- Co2NiPd8 (C2/m): r2SCAN atomic volume 14 A^3/atom
- K12WO6 (P2_1/c): r2SCAN atomic volume 34 A^3/atom
- BiSb2AsO6 (P-1): r2SCAN atomic volume 18 A^3/atom
- CuAl2-type Ta2Ni: EAM (force field) atomic volume 15 A^3/atom; vs measured: volume 15.55 Å³/atom (diffraction)
- K2NaP (P63/mmc): r2SCAN+rVV10 atomic volume 30 A^3/atom
- ScAl4P5 (I-4): LDA atomic volume 21 A^3/atom
- FeCo3Al2 (P4/mmm), uniaxial strain ∥ [001]: +0.5%: MACE-MPA-0 (machine-learned potential) atomic volume 12 A^3/atom
- ScGe3N5 (P2_1/m): r2SCAN atomic volume 14 A^3/atom
- BaZr4N6 (Cmcm): r2SCAN atomic volume 14 A^3/atom
- La2Ni4CuGa3 (P-4m2): r2SCAN atomic volume 17 A^3/atom
- Sc2Al (P6_3/mmc): PBE0 atomic volume 21 A^3/atom
- ZrAuZn2 (F-43m): vdW-DF3-opt1 atomic volume 17 A^3/atom